Simulation summary

Compound, Symmetry, System, Method, Remark, Result, experiment
thallium lead fluoride TlPbF₆, No. 38, -, r2SCAN meta-GGA, -, formation energy from the elements -2.06 eV atom⁻¹, -
Ba₂PoO₄, No. 139, -, HSE06 hybrid DFT, -, calculated bandgap energy 0.89 eV, -
potassium iron selenide KFeSe₂, No. 15, -, r2SCAN+rVV10, -, maximum magnetic moment on an individual atom 3.31 μB; magnetization 0.00 T; ferromagnetic stabilization energy relative to the lowest competing magnetic order -489 meV per magnetic atom, "ordered moment = 3 μB (for Fe, give or take 0.2)"
calcium vanadium antimonide CaV₃Sb₄, No. 69, -, r2SCAN+rVV10, -, formation energy from the elements -0.43 eV atom⁻¹, -
potassium thorium selenide KThSe₄, No. 47, "wavelength: 420, thickness: 10", "r2SCAN+rVV10, from the optical spectrum", -, Drude plasma frequency 4.83 eV, -
magnesium aluminate spinel, No. 227, -, DFT (PBEsol), -, unit-cell parameter a 8.106 Å; mass per unit volume 3.549 g/cm^3; average nearest-neighbor distance ⟨dNN⟩ 1.926 Å; shortest bond length from O to its first coordination sphere 1.923 Å; maximum first-shell bond length around oxygen 1.944 Å, "a = 8.08 Å, density = 3.583 g/cm³ (spinel, at STP)"
AgTaS3, Cmcm, -, r2SCAN meta-GGA, -, mass per unit volume 6.86 g/cm^3; energy above the convex hull of competing phases 0 meV per atom; cohesion energy 4.74 eV atom⁻¹, "AgTaS3 (phase not stated): density = 6.82 g/cm³ (orthorhombic, layered)"
NaInSe2, R-3m, -, DFT (PBEsol), -, volume per atom 23.7 Å³ per atom, volume = 23.79 Å³/atom (diffraction)
Pt₂GeSi (1 0 0), No. 31, 5.4 Å film, DFT (PBE), doubtful: it includes the strain energy of another functional's geometry, surface energy per unit area 1.27 J/m2, -
hafnium nickel silicide HfNiSi, No. 216, at 2 GPa, PET-OMat-S (machine-learned potential), -, "minimum optical phonon frequency ω_min at the Γ point (imaginary modes negative) 245.7 cm-1; lattice thermal conductivity (κxx + κyy + κzz)/3 at 300 K 35.26 W/mK; isotopically pure lattice thermal conductivity κ_pure at 300 K, averaged over x, y and z 35.94 W/mK", -
Li-Ga compound LiGa, No. 123, -, r2SCAN meta-GGA, -, mass per unit volume 4.14 g/cm^3; cohesion energy 2.48 eV atom⁻¹; density of states at the Fermi level 0.306 per eV per atom, -
Li-Pb compound Li₃Pb, No. 225, -, DFT (PBE), -, volume per atom 18.8 Å³ per atom, volume = 18.69 Å³/atom (diffraction)